Simulation summary

[r²SCAN] Ga2At3 (I41/amd): unit-cell parameter a = 6.690 Å, c lattice constant = 16.91 Å, volumetric mass density = 6.751 g/cm³, mean NN distance = 3.364 Å, minimum first-shell distance around At = 3.345 Å, largest At–ligand distance in the first coordination shell = 3.444 Å
[HSE06 + spin-orbit coupling] AgAuTe (C2/m), hole-type charge carriers: S (300 K, doping 1e+18 cm⁻³) = 5 μV/K, S (300 K, doping 1e+19 cm⁻³) = 5 μV/K, S (300 K, doping 1e+20 cm⁻³) = 6 μV/K, S (300 K, doping 1e+21 cm⁻³) = 14 μV/K
[r²SCAN] Ge4Te3Se (R3m): temperature coefficient of the valence band edge at room temperature (fixed lattice) = -0.03 meV/K, fixed-lattice zero-point renormalisation of the valence band edge = 2 meV, phonon-induced shift of the valence band top at room temperature in a fixed cell = -6 meV
[r²SCAN+rVV10 shifted to the HSE06 gap] PbOsBr6 (C2/c): refractive index (589 nm, 17° from c) = 2.60, refractive index along the b axis at 589 nm = 2.82, refractive index n at 23° from [100] (λ = 589 nm) = 3.42
[GGA-PBEsol] Fe3Sn (P63/mmc), cobalt atom occupying an iron lattice site, site fraction 1/18: unit-cell parameter a = 5.342 Å, c lattice constant = 4.252 Å, mean distance between the dopant and its 12 nearest neighbours = 2.634 Å, ΔV_atom/V_atom = -0.226 %
[r²SCAN] MnPd6Sn (P4/mmm), 119Sn Mössbauer resonance: Sn Mössbauer isomer shift with respect to CaSnO3 or SnO2 = 1.63 mm/s, QS(Sn) = 0.08 mm/s, zz component of the Sn electric-field-gradient tensor in its principal axis system = -0.95 ×10²¹ V/m², Sn-site field-gradient asymmetry parameter = 0.00
[r²SCAN] A15 Cr3Ir: zz component of the Cr electric-field-gradient tensor in its principal axis system = 3.11 ×10²¹ V/m², Cr-site field-gradient asymmetry parameter = 0.00, modulus of the chromium nuclear quadrupole coupling e²Qq/h = 11.3 MHz, highest ν_NQR(Cr) = 5.63 MHz
[HSE06 + spin-orbit coupling] Sr3SnTe4 (P4/mmm): Seebeck coefficient S of the undoped material at 600 K = 16 μV/K, Seebeck coefficient S of the undoped material at 900 K = -18 μV/K
[r²SCAN+rVV10] K4Au2SbP (Amm2): distance to the convex hull = 7 meV per atom, E_coh = 2.78 eV/atom, volumetric mass density = 4.82 g/cm³, ΔH_f (incl. SOC) = -0.569 eV/atom
[r²SCAN] rhodium vanadate(112) (Cmcm), terminated by half a plane of O over half a plane of O and O, from the bulk band edges: surface ionization potential = 6.93 eV
[r²SCAN] Ag2AlF6(010) (P21/c), terminated by half a plane of F over F, F, Ag, Al, Ag, F, F, 2 F and F: local magnetic moment of the topmost Ag atoms = 0.22 Bohr magnetons
[r²SCAN + spin-orbit coupling] KTiPSe5 (C2/m), electrons (remark: The undoped crystal's own electrons and holes change the coefficient by 10 μV/K or more up to 10¹⁹ per cm³ at 900 K, and the second set's often at heavier doping and lower temperature too. Those values hang on the gap, and on giving electrons and holes the same relaxation time. r2SCAN usually makes a gap too narrow. HSE06 gives these bands a gap of 1.63 eV): (PF/τ)_max (300 K) = 9.2 ×10¹⁰ W/(m K² s), (PF/τ)_max (600 K) = 11 ×10¹⁰ W/(m K² s), (PF/τ)_max (900 K) = 11 ×10¹⁰ W/(m K² s)
[HSE] MgRuGa (Pmmm), +2.4% (100) biaxial strain: lowest Γ-point phonon frequency excluding acoustic modes (imaginary reported as negative) = 144.1 cm^-1
[revPBE+D3] CaC2 (I4/mmm): mean atomic volume = 15.7 Å³ per atom; vs expt.: CaC2 (P-1): volume = 16.32 Å³/atom (diffraction)
[r²SCAN's bands fitted to HSE06's (with spin-orbit coupling)] Ag2HgSiTe4 (Pmn21): E_g used (HSE06+SOC) = 0.60 eV
[GGA-PBEsol] CsKMg2As2 (P4mm): lowest Γ-point phonon frequency excluding acoustic modes (imaginary reported as negative) = 67.50 cm^-1